First-principles data

[r2SCAN+rVV10] Cmcm Ta3N5(110) on I-4 Cu2ZnSnS4(100): minimum distance across the interface d_min = 1.73 Å
[MACE-MPA-0 (machine-learned potential)] Ni2PdCoFe2 [C2/m, No. 12]: volume = 12.2 A^3/atom
[r2SCAN+rVV10] CuH2P2O7 [C2/c, No. 15]: effective mass of holes at 5° to the a-axis = 6.4 mₑ, hole effective mass along the b axis = 14 mₑ, effective mass of holes at 5° to the ab-plane normal = 19 mₑ
[HSE06 with spin–orbit coupling] RuAsP [Pmn21, No. 31], electron transport: peak relaxation-time-normalized power factor at 300 K = 8.1 ×10¹⁰ W/(m K² s), peak relaxation-time-normalized power factor at 600 K = 22 ×10¹⁰ W/(m K² s), peak relaxation-time-normalized power factor at 900 K = 47 ×10¹⁰ W/(m K² s)
[r2SCAN+rVV10 with HSE06 band edges] Fm-3m Pt (100) on a Fm-3m KCl (100) substrate (remark: this method failed a lab check: a barrier's change between two metals on one substrate): n-SBH = 3.29 eV, p-SBH = 3.30 eV
[r²SCAN] Sc2La2Ge2C [I4/mmm, No. 139]: G = 52.8 GPa, Young's modulus E = 128 GPa, ν = 0.21, density ρ = 5.39 g/cm^3, bulk modulus of elasticity = 72.9 GPa, universal anisotropy index A^U = 0.67
[r²SCAN] AgCa2GeSi2 [Fmmm, No. 69]: V_zz(Si) = 1.68 ×10²¹ V/m², Si-site field-gradient asymmetry parameter = 0.84
[r2SCAN+U] Cr2S3O12 [R-3, No. 148], at 600 K: ρc_v = 2.81 MJ/(m³ K)
[r2SCAN+U+rVV10] SrIn2TiF8 [P2/m]: hole effective mass along the b axis = 0.65 mₑ, hole effective mass at 16° from the normal to the bc plane = 1.1 mₑ, hole mass 16° off the c-axis = 4.8 mₑ
[GGA-PBEsol] InKO2 [R3m, No. 160]: formation energy per atom = -1.64 eV per atom
[AM05] GaAlIn2PAs3 [Pmm2]: excess enthalpy over a mechanical mixture of Pmm2 GaAl3PAs3 and Pmm2 GaIn3PAs3 = 9.090 meV atom⁻¹
[r2SCAN+rVV10] amorphous AsSeS (atomic ratio As:Se:S = 45:21:34) (remark: a learned potential made the glass; its conductivities tend to be high): κ_min (Cahill-Pohl, 300 K) = 0.29 W/(m·K), glass-limit thermal conductivity from Cahill's formula for T ≫ Θ_D = 0.29 W/(m·K), P-wave velocity V_P = 2.36 km s⁻¹, shear wave speed = 1.25 km s⁻¹
[r²SCAN] RhSc2Ge2 [P4/mbm, No. 127]: formation energy per atom = -0.98 eV per atom
[r²SCAN] Na2Zn(SeO4)2·2H2O [P-1, No. 2]: volume = 10.8 A^3/atom; vs observed: volume 10.91 Å³/atom (diffraction)
[GGA-PBEsol] NiCu10Al3 [P3m1]: volume = 12.0 A^3/atom
[r²SCAN] IrGe4 [Ccce, No. 68]: reflection dip wavelength λ_dip = 440 nm, reflectance at the dip = 51 %
[r2SCAN+rVV10] Fm-3m NbN (100)/R-3m GeSb2Te4 (0001): minimum distance across the interface d_min = 3.08 Å
[r²SCAN] D022 TaAl3 [I4/mmm]: ρλ product along the least favorable axis = 63.3 ×10⁻¹⁶ Ω m²
[r2SCAN+rVV10 with HSE06 band edges] Fd-3m Ag2MoO4 (111) grown on P63/mmc WSe2 (0001): E_v(Ag2MoO4) - E_v(WSe2) = -0.111 eV, E_c(Ag2MoO4) - E_c(WSe2) = 1.97 eV
[r²SCAN] Pd4MgY3 [P4/mmm, No. 123]: L* = 78, colour parameter a* = 7, CIELAB b* = 22, chroma in the CIE L*a*b* colour space = 23
[r2SCAN+rVV10] C16H34Cu2N8O2PtS4 [P-1, No. 2]: E_hull = 211 meV atom⁻¹, crystal binding energy relative to isolated atoms = 4.22 eV per atom, density ρ = 2.08 g/cm^3, formation energy E_f calculated with spin–orbit coupling (SOC) = -0.132 eV per atom
[HSE06] boron replacing silicon at the interface between NiSi2(001) and Si(001), 1.69×10¹⁴ per cm² (remark: a nearly equal site gives another shift; the reference site may not be converged; an idealized interface; the same calculation in r2SCAN failed its lab check): ΔE_seg (bulk Si → interface) = -0.82 eV, interfacial segregation energy relative to bulk NiSi2 = -1.04 eV, relative solute energy in bulk NiSi2 (solute in bulk Si taken as zero) = 0.22 eV
[rVV10] Ga6In2Se7S [P3m1, No. 156], -0.5% biaxial strain in the (0001) plane: lowest ω_opt(Γ) (< 0 if imaginary) = 11.49 cm-1
[r2SCAN+rVV10 with HSE06 band edges] ScSbSe3 [P21/m, No. 11], point defect V_Se, site 2e at 0.4 0.25 0.16, in the growth that favours it most (remark: further charges may be stable): defect formation energy at mid-gap = 1.75 eV
[r²SCAN] ZnCeAsO [P4/nmm, No. 129]: Ce 5d projected DOS at the Fermi level (states/eV per Ce atom) = 0.008, Ce 4f projected DOS at the Fermi level (states/eV per Ce atom) = 0.23, Zn 3d projected DOS at the Fermi level (states/eV per Zn atom) = 0.00, As 4s projected DOS at the Fermi level (states/eV per As atom) = 0.001, As 4p projected DOS at the Fermi level (states/eV per As atom) = 0.007, O 2p projected DOS at the Fermi level (states/eV per O atom) = 0.006
[r2SCAN+rVV10] MgS2O6F2 [P-3, No. 147], at 300 K: frequency ω at which the normalized cumulative κ_L of 100 nm grains reaches 90% = 327 cm-1
[r²SCAN] Zr2MgScN [P4/mmm, No. 123]: average Bader volume per Sc atom = 13.4 Å3, average Bader volume per Mg atom = 7.4 Å3, average Bader volume per Zr atom = 28.3 Å3, average Bader volume per N atom = 14.1 Å3
[r²SCAN] MgY2La [P4/mmm, No. 123]: volume dependence of the magnetic moment, ∂ln m/∂ln V = 1.53, bulk modulus of elasticity = 35.8 GPa
[r²SCAN] MnCr2Si [Immm, No. 71]: L* = 80, colour parameter a* = 0.00, CIELAB b* = 0.00, chroma in the CIE L*a*b* colour space = 0.00
[HSE06] HfZrO4 [Pc], W on Hf's site next to a vacancy of Zr, an ordered alloy (remark: the host may rearrange around W_Hf–v_Zr(+1); the host may rearrange around v_Zr(-1); v_Zr can rearrange into a lower defect; a level of W_Hf–v_Zr may be missing): pairing energy ((W_Hf-V_Zr)^{1+} formed from W_Hf^{2+} + V_Zr^{1-}, energy cost of separating the pair) = 0.93 eV
[r2SCAN+rVV10] RbPo [Pbam]: CBM effective mass = 0.64 mₑ
[r2SCAN+rVV10] C7H14ClN10O6Sm [P-1, No. 2]: 5d-projected electron count per Sm site in the occupied bands = 1.2, occupied Sm 5d band center relative to the valence band maximum = -3.94 eV, 2p-projected electron count per C site in the occupied bands = 2.3, occupied C 2p band center relative to the valence band maximum = -5.90 eV, 2p-projected electron count per O site in the occupied bands = 4.7, occupied O 2p band center relative to the valence band maximum = -3.66 eV